DFT-HSE06 predicts that C6H5BrN2 (P21/c) has a calculated band-gap energy of 2.67 eV. HISS gives intermetallic Sr5Ag (P4/mmm) ((100) plane strained biaxially by -2%) a calculated band-gap energy of 0.00 eV. DFT-r2SCAN gives tetragonal yttrium disilicide ((001) plane strained biaxially by +3.6%) a calculated band-gap energy of 0.00 eV. When unstrained YSi2 (phase not stated) is measured, the band gap is 0 eV (metallic, no gap). r²SCAN+rVV10 gives Pt(NH3)2(OH)Cl·H2O (P21/c) a calculated band-gap energy of 3.26 eV. r²SCAN+rVV10 predicts that Ba4Y2O5 (P4/mmm) has a calculated band-gap energy of 0.00 eV. r²SCANh+SOC predicts that CdSe4TeZn4 (R3m) (pressure: 2 GPa) has a calculated band-gap energy of 0.52 eV. DFT-r2SCAN gives intermetallic La2MgIn3 (Fmmm) a calculated band-gap energy of 0.00 eV. G0W0 with spin-orbit coupling gives Cl2Se2Zn3 (P-4m2) a calculated band-gap energy of 3.74 eV. DFT-HSE06 gives In2Se2Te (Cc) a calculated band-gap energy of 0.92 eV. DFT (LDA) predicts that Al4As4In3Sb3 (R3m) has a calculated band-gap energy of 0.00 eV. DFT-HSE06 predicts that O15P3ReSi2 (P-1) has a calculated band-gap energy of 3.74 eV. DFT-HSE06 predicts that Zr3Pt3Sb4 (zirconium platinum antimonide) (I-43d) has a calculated band-gap energy of 1.10 eV. HSEsol gives Rh2Si3Te3 (R-3) a calculated band-gap energy of 0.90 eV. DFT-HSE06 predicts that Cs2Na2IrO4 (C2/m) has a calculated band-gap energy of 2.20 eV. QSGW gives metacinnabar (mercury sulfide) a calculated band-gap energy of 0.65 eV. Experimentally, HgS (F-43m) has an optical gap of 0.54 eV (film, absorption edge from transmission and reflection). DFT-HSE06 predicts that V2MoO6 (vanadium molybdenum oxide) (P42/mnm) has a calculated band-gap energy of 0.19 eV. DFT-HSE06 predicts that Ba2Ti3Se8 (barium titanium selenide) (C2/m) has a calculated band-gap energy of 1.10 eV. r²SCAN+U+rVV10 gives Rb2CaMnCl6 (rubidium calcium manganese chloride) (Fm-3m) a calculated band-gap energy of 4.82 eV. DFT-HSE06 gives Hg2Zn3Se5 (mercury zinc selenide) (P21) a calculated band-gap energy of 1.32 eV. DFT-r2SCAN predicts that Ca2Pd6ZnB (calcium palladium zinc boride) (R-3m) has a calculated band-gap energy of 0.00 eV. DFT-HSE06 predicts that CaFeRuP2 (calcium iron ruthenium phosphide) (I-4m2) has a calculated band-gap energy of 0.00 eV. DFT-HSE06 gives BrI2Na3 (Immm) a calculated band-gap energy of 4.69 eV. DFT-HSE06 gives strontium molybdate(IV) (P21/m) a calculated band-gap energy of 0.86 eV. DFT-HSE06 gives CoPaF6 (cobalt protactinium fluoride) (R-3) a calculated band-gap energy of 3.11 eV.